DFT results

According to HSE06 + SOC, ZnGeSe2 (space group P3m1, No. 156) has a ratio of electrical conductivity to relaxation time at 900 K without doping of 0.00070 ×10¹⁸ per Ω m s.
According to PBEsol+DMFT, MoMnFeGa (space group F-43m) has a largest persistent d-electron local moment in the paramagnet of 0.162 Bohr magnetons, a maximum instantaneous local moment of a d shell of 1.912 Bohr magnetons and a mass enhancement m*/m of 1.320.
At the r2SCAN level, CaCu2 (space group C2/m) shows an intensity reflection coefficient at 450 nm of 50 %, an intensity reflection coefficient at 550 nm of 55 %, an intensity reflection coefficient at 633 nm of 61 % and an intensity reflection coefficient at 650 nm of 63 %.
According to r²SCAN + SOC, CdSnSbAs (space group Cc, No. 9) (remark: The undoped crystal's own electrons and holes change the coefficient by 10 μV/K or more up to 10¹⁹ per cm³ at 300 K, up to 10¹⁹ at 600 K and up to 10²⁰ at 900 K, and the second set's often at heavier doping and lower temperature too. Those values, of which some even have their sign reversed, hang on the gap, and on giving electrons and holes the same relaxation time. r2SCAN usually makes a gap too narrow. HSE06 gives these bands a gap of 0.09 eV) has a S (undoped, τ ∝ 1/DOS, 300 K) of -111 μV K⁻¹, a S (undoped, τ ∝ 1/DOS, 600 K) of -69 μV K⁻¹ and a S (undoped, τ ∝ 1/DOS, 900 K) of -52 μV K⁻¹.
At the PET-OMAD-S (machine-learned potential) level, a (1 0 0)-oriented surface of Mg5In2Ga (space group I4/mmm, No. 139) (8.9 Å slab) shows a specific surface energy of 0.61 J/m^2.
At the HSE06 level, AlI3 (space group P21/c, No. 14) shows a lattice constant a of 10.219 Å, a length of lattice vector b of 6.756 Å, a c lattice constant of 12.759 Å and a unit cell parameter beta of 108.33 °.
At the r²SCAN+rVV10 level, Cs2SiS3 (space group C2/m, No. 12) shows a gravimetric heat capacity at constant volume (298 K) of 0.344 J/g·K.
According to r2SCAN, a (1 0 0)-oriented surface of HfMoGe (space group Pnma, No. 62) (13.9 Å slab) has a specific surface energy of 2.84 J/m^2.
According to HSE06, a vacancy on the oxygen sublattice in HfTiO4 (space group P-1, No. 2) (2i site at (0.29, 0.04, 0.38)) (remark: further charges may be stable) has an E_ZPL (hole capture, initial charge +1) of 3.50 eV, a relaxation energy for hole capture in charge state +1 of 1.13 eV, a ⟨ħω⟩ (h⁺ capture, initial q = +1) of 65 meV, a lower-bound Huang-Rhys factor for capture of a hole by the defect with charge +1 of 17.4, a ΔE_b (classical, nonradiative hole capture, q = +1) of 1.25 eV and a photoluminescence peak energy for radiative recombination of a valence-band hole with the defect in charge state +1 of 2.37 eV.
According to OFR2, V9Se8 (space group P1, No. 1) (remark: doubtful: it includes the strain energy of another functional's geometry) has an enthalpy of formation of -0.73 eV/atom.
According to r2SCAN, Co2C (space group Pnnm, No. 58) has a dimensionless electron–phonon coupling λ_el-ph of 0.164 and an electron mean free path λ (300 K) of 8.713 nm.
According to PBEsol, YVO4 (space group I41/amd, No. 141) (-4.5% (001) biaxial strain) (remark: without LO-TO splitting) has a highest phonon wavenumber at q = 0 (without LO–TO splitting) of 964 cm^-1. When unstrained YVO4 (I41/amd) is measured, the highest zone-centre phonon is 891 cm⁻¹ (powder, FT-Raman).